Computed values

r2SCAN run on orthorhombic CdMgSe₂ (Cmc2₁) finished: cell volume per atom = 26 A^3/atom
r2SCAN run on Sr2Ni4ZnSb3 (P-4m2) finished: cell volume per atom = 20 A^3/atom
r2SCAN run on tetragonal SmHf₂N₃ (I4/mmm) finished: cell volume per atom = 13 A^3/atom
r2SCAN run on orthorhombic AgInTiS₃ (Cmcm) finished: cell volume per atom = 22 A^3/atom
PET-OMat-S (machine-learned potential) run on rock-salt niobium monocarbide (Fm3̄m) finished: cell volume per atom = 11 A^3/atom; vs experiment: volume = 11.16 Å³/atom (diffraction)
r²SCANh run on orthorhombic SrAl₂SiO₃N₂ (P2₁2₁2₁) finished: cell volume per atom = 12 A^3/atom
r2SCAN run on SrCoSi2 (R-3m) finished: cell volume per atom = 19 A^3/atom
r2SCAN run on Ba2Sr4Ca5 (C2/m) finished: cell volume per atom = 54 A^3/atom
r2SCAN run on Sc4V2Ge3C3 (C2/c) finished: cell volume per atom = 15 A^3/atom
r²SCANh run on monoclinic TlAgZn₁₄S₁₆ (Cm) finished: cell volume per atom = 20 A^3/atom
r2SCAN run on triclinic MnCu₈Zn₂ (P1̄) finished: cell volume per atom = 12 A^3/atom
r2SCAN run on monoclinic HfZrO (P2₁/c) finished: cell volume per atom = 16 A^3/atom
RPBE run on rhombohedral nickel monosulfide finished: cell volume per atom = 14 A^3/atom; vs experiment: volume = 13.96 Å³/atom (diffraction)
LDA run on In4P2AsSb (P3m1) finished: cell volume per atom = 28 A^3/atom
r²SCAN+rVV10 run on tetragonal Rb₂HfIBr₅ (I4mm) finished: cell volume per atom = 35 A^3/atom
r2SCAN run on MoIr3 (P63/mmc), +2.4% biaxial strain in the (11-20) plane finished: cell volume per atom = 15 A^3/atom; vs experiment: unstrained MoIr3 (P63/mmc): volume = 14.29 Å³/atom (diffraction)
WC run on orthorhombic PtPd₂ (Cmcm) finished: cell volume per atom = 15 A^3/atom
AM05 run on L21 TiRu₂Al finished: cell volume per atom = 14 A^3/atom
MACE-MPA-0+D3(BJ) (machine-learned potential) run on beta-gallium(II) selenide (P6₃/mmc), +2% strain applied along the [112̄0] axis finished: cell volume per atom = 25 A^3/atom; vs experiment: unstrained GaSe (P63/mmc): volume = 24.13 Å³/atom (diffraction)
r2SCAN run on orthorhombic HfNiGe (Pnma) finished: cell volume per atom = 15 A^3/atom
r2SCAN run on tetragonal CoTiN (P4/nmm) finished: cell volume per atom = 10 A^3/atom
r2SCAN run on tetragonal TiWIr₆ (P4/mmm) finished: cell volume per atom = 14 A^3/atom
PBEsol run on rhombohedral Zr₂GaC (R3m) finished: cell volume per atom = 17 A^3/atom
MACE-MPA-0 (machine-learned potential) run on rhombohedral MgPb₃SnTe₅ (R3m), ordered R3m structure with 29% unlike-atom pairs finished: cell volume per atom = 33 A^3/atom